Within r2SCAN meta-GGA, InSn₃ [P6̄m2, #187] is found to have a V/N of 27 Å³/atom.

Within r²SCAN+U+rVV10, (NH₄)₂V₃O₈ [P4bm, #100] is found to have a V/N of 10 Å³/atom. Measurements on it find a volume of 10.51 Å³/atom (diffraction).

HfSnTaSe₆ [R3, #146] was studied in r²SCAN+D3(BJ), where its V/N equals 25 Å³/atom.

Within a dielectric-dependent hybrid with spin–orbit coupling, the KNbO₃/K₀.₅Ag₀.₅Ta₀.₂₅Sb₀.₇₅O₃ heterojunction on K₀.₅Ag₀.₅Ta₀.₂₅Sb₀.₇₅O₃(001) (remark: this method failed a lab check: barrier for electrons) is found to have a ΔE_c (K₀.₅Ag₀.₅Ta₀.₂₅Sb₀.₇₅O₃ relative to KNbO₃) of -0.087 eV.

Within r²SCAN+rVV10, LaSbTe [Pnma, #62] is found to have an electric field gradient V_zz at La of 2.63 ×10²¹ V/m², a quadrupole asymmetry parameter for lanthanum of 0.26, an unsigned quadrupole coupling constant (QCC) of La of 13.1 MHz, a highest La NQR frequency of 2.78 MHz and an electric field gradient V_zz at Sb of -46.4 ×10²¹ V/m².

Ni₃VS₄ [P4̄3m, #215] was studied in r2SCAN meta-GGA, where its bulk/shear modulus ratio equals 2.05, its longitudinal elastic wave velocity (v_l) equals 4.63 km/s, its transverse speed of sound equals 2.52 km/s, its mean sound velocity v_m equals 2.81 km/s, its θ_Debye equals 319 K and its minimum lattice contribution to the thermal conductivity equals 0.78 W/(m K).

Within r²SCAN+rVV10 with HSE06 band edges, the La₄Ti₃O₁₂(0001)/SnO₂(101) interface is found to have a ΔE_v (La₄Ti₃O₁₂ relative to SnO₂) of 0.900 eV and a ΔE_c (La₄Ti₃O₁₂ relative to SnO₂) of 2.54 eV.

Sc₈Ge₃AsTe₄ [R3̄m, #166] was studied in r2SCAN meta-GGA, where its computed electronic band gap equals 0.0 eV.

Within r2SCAN meta-GGA, AgCo5Se8 [Cm] is found to have a net spin moment of 0.0 μB/atom.

AgTe₅ [Cmcm, #63] was studied in rev-vdW-DF2, where its density equals 6.95 g/cm3, its ΔE vs. competing phases equals 6 meV/atom and its electronic density of states at the Fermi level N(E_F) equals 0.58 per eV per atom.

Na₇CaSi₈O₇N₉ [P1, #1] was studied in HSE06 hybrid DFT, where its computed lowest direct bandgap equals 4.55 eV.

Within r²SCAN with HSE06 band edges, an indium-on-zinc substitution in ZnCN₂ [I4̄2d, #122] (atomic chemical potentials pinned by the products of host decomposition) is found to have a midgap formation energy of 1.33 eV.